First-principles data

BiIO4 (space group #20) was studied in r2SCAN+rVV10, where its volume equals 15.2 Å³/atom. As measured, BiIO4 (Pca21) has a volume of 14.96 Å³/atom (296 K, diffraction).
Within GGA-PBEsol, CdGeN2 (space group #122) is found to have a volume of 13.0 Å³/atom.
Sr4Te3S (space group Pm-3m) was studied in PET-OMAD-S (machine-learned potential), where its volume equals 33.8 Å³/atom.
Within LDA, ZrPtGe (space group #216) is found to have a volume of 18.8 Å³/atom. In experiments on ZrPtGe (Pnma), the volume is 16.91 Å³/atom (295 K, diffraction).
Within r2SCAN+rVV10, Al(OH)F2 (space group I41/amd) is found to have a volume of 11.7 Å³/atom.
hexagonal close-packed Y was studied in GGA-PBEsol, where its volume equals 31.3 Å³/atom. As measured, it has a volume of 33.01 Å³/atom (diffraction).
Within r2SCAN+rVV10, Na3GdH6 (space group #14) is found to have a volume of 14.8 Å³/atom.
Within PET-OMat-S (machine-learned potential), NbWRhAl (space group P4mm) is found to have a volume of 15.8 Å³/atom.
Within r2SCAN+rVV10, YPaBr8 (space group #13) is found to have a volume of 34.9 Å³/atom.
hexagonal close-packed Ru was studied in GGA-PBE, where its volume equals 13.8 Å³/atom. When it is measured, the volume is 13.55 Å³/atom (diffraction).
BaCa2I3Br3 (space group #10) was studied in GGA-PBE, where its volume equals 58.4 Å³/atom.
Within r²SCAN, CsSr2ReO6 (space group #4) is found to have a volume of 15.7 Å³/atom.
YZnAl (space group #164) was studied in LDA, where its volume equals 19.5 Å³/atom.
Within r2SCAN+rVV10, CdV2O5Cl2 (space group #11) is found to have a volume of 16.8 Å³/atom.
RuNbN2 (space group #164) was studied in GGA-PBEsol, where its volume equals 10.3 Å³/atom.
Within r²SCAN, Na7NbSiSe8 (space group #81) is found to have a volume of 26.4 Å³/atom.
sphalerite ZnTe was studied in optB86b-vdW, where its volume equals 28.8 Å³/atom. As measured, it has a volume of 28.22 Å³/atom (diffraction).
Bi2SeS2 (space group #156) was studied in r²SCAN, where its volume equals 28.6 Å³/atom.
Within GGA-PBE, K3VS4 (space group Cmc21) (no spin) is found to have a volume of 29.2 Å³/atom. When K3VS4 (Pnma) is measured, the volume is 27.56 Å³/atom (diffraction).
CaCo2PtO6 (space group #65) was studied in r²SCAN, where its volume equals 10.2 Å³/atom.
CsNO2 (space group #4) was studied in r2SCAN+rVV10, where its volume equals 19.4 Å³/atom.
Within r2SCAN+rVV10, CmBO3 (space group #167) is found to have a volume of 12.9 Å³/atom.
Ca2YOF5 (space group #156) was studied in r²SCAN, where its volume equals 13.2 Å³/atom.
CuVS2 (space group #186) was studied in r²SCAN, where its volume equals 15.3 Å³/atom.
Within GGA-PBE, MgCu2-type ZrV2 is found to have a volume of 16.6 Å³/atom. Measurements on it find a volume of 17.15 Å³/atom (diffraction).
KAsTeO6 (space group P312) was studied in r2SCAN+rVV10, where its volume equals 14.4 Å³/atom.
Within r²SCAN, NbIrGe (space group Pnma) is found to have a volume of 15.6 Å³/atom. In experiments on it, the volume is 15.52 Å³/atom (diffraction).
Within r²SCAN, GdCoOsH6 (space group #160) is found to have a volume of 9.2 Å³/atom.
Within PET-OMAD-S (machine-learned potential), LiF (space group Fm-3m) (at 6 GPa) is found to have a volume of 7.5 Å³/atom. In experiments on LiF (Fm-3m) at ambient pressure, the volume is 8.17 Å³/atom (diffraction).
alpha-LiAlO2 was studied in PET-MAD-S 1.6 (machine-learned potential), where its volume equals 8.0 Å³/atom. When LiAlO2 (P41212) is measured, the volume is 10.52 Å³/atom (diffraction).
Within r²SCAN, Li3Pd2 (space group #166) is found to have a volume of 13.6 Å³/atom.
Al2PN (space group R3m) was studied in LDA, where its volume equals 14.6 Å³/atom.